We ran r2SCAN+U on Bi17W3O34 (#1) and found that its Bader partial charge averaged over Bi sites is 1.91 e, its Bader partial charge averaged over W sites is 3.13 e and its Bader partial charge averaged over O sites is -1.23 e. We ran r²SCAN on MnCoAl5 (#123) and found that its density of states at the Fermi energy is 0.28 per eV per atom. We ran r2SCAN+SOC on a neutral H interstitial in trigonal BaSi2 (P-3m1) (27-atom cell, Ba-rich) and found that its formation enthalpy is -0.06 eV. When CdSn2F6·6H2O (#2) is calculated with r2SCAN+rVV10, the per-atom electron population of the occupied O(2p) states is 5.1, the mean energy of the filled oxygen 2p states measured from the valence band edge is -4.29 eV, the per-atom electron population of the occupied H(1s) states is 0.3, the mean energy of the filled hydrogen 1s states measured from the valence band edge is -7.43 eV, the per-atom electron population of the occupied F(2p) states is 5.6 and the mean energy of the filled fluorine 2p states measured from the valence band edge is -3.53 eV. When RhBi3Te (#11) is calculated with r2SCAN+rVV10, the mean atomic volume is 29.0 Å^3/atom. When Pt3Ag5 (Cmmm) is calculated with HSE, the calculated Eg is 0.00 eV. When a neutral Se vacancy (site 6 of 6) in Sn3GeS2Se6 (P3m1) (36-atom cell, from the pure elements) is calculated with LDA (remark: doubtful: it includes the strain energy of another functional's geometry), the formation enthalpy is 0.28 eV. When Sm3BeCrS7 (#173) (600 K) is calculated with r²SCAN, the cubic anharmonicity of the forces at classical thermal amplitudes as a percentage of the harmonic term is 25, the percentage contribution of four-phonon processes to the scattering of heat-carrying phonons is 8 and the Wigner coherence term as a percentage of total κL is 20. When NbMoFeRu3ZnSn (#129) (double counting: fixed, bands: pbesol, kelvin: 600) is calculated with PBEsol+DMFT at 600 K with a fixed double counting, the magnetic-ion share of the DMFT DOS at the gap edge where that share is smaller (0 if gapless or if a wide band sets the gap) is 0.00 %. When YAgF4 (Pnma) is calculated with r²SCAN, the Bader partial charge averaged over Ag sites is 0.79 e, the Bader partial charge averaged over Y sites is 2.40 e and the Bader partial charge averaged over F sites is -0.80 e. We ran r²SCAN on YMgNiCu (#216) and found that its per-atom electron population of the occupied Y(4d) states is 2.7, its Y 4d-band center vs. EF (occupied states) is -2.13 eV, its per-atom electron population of the occupied Ni(3d) states is 9.0, its Ni 3d-band center vs. EF (occupied states) is -1.51 eV, its per-atom electron population of the occupied Cu(3d) states is 9.7 and its Cu 3d-band center vs. EF (occupied states) is -3.21 eV. We ran r²SCAN on Mn5Ir (#65) and found that its elastic constant C44 is 100 GPa, its elastic constant C55 is 104 GPa and its elastic constant C66 is 125 GPa. Experiment gives Al4SiC4 (P63mc) at ambient pressure a volume of 11.20 Å³/atom (298 K, diffraction). We ran GGA-PBEsol on Al4SiC4 (#186) (at p = 4.5 GPa) and found that its mean atomic volume is 11.0 Å^3/atom. We ran r²SCAN on CoRhGe2 (#26) and found that its cobalt electric field gradient (Vzz) is -5.21 ×10²¹ V/m², its EFG asymmetry parameter η at the Co site is 0.53, its Co quadrupolar coupling constant CQ (absolute value) is 52.9 MHz, its highest-frequency Co NQR line is 11.0 MHz, its rhodium electric field gradient (Vzz) is 5.55 ×10²¹ V/m² and its EFG asymmetry parameter η at the Rh site is 0.27. When Fr2NaCu2Cl6 (#12) is calculated with r2SCAN+rVV10, the magnitude of the Cu spin magnetic moment with spin-orbit coupling is 0.33 μB and the spin contribution to the total magnetic moment with SOC is 0.99 μB per formula unit. When Zr4V3CrGe4 (#12) (at p = 15 GPa) is calculated with GGA-PBEsol, the lowest optical-branch frequency at the BZ center (negative for an imaginary mode) is -35.80 cm-1.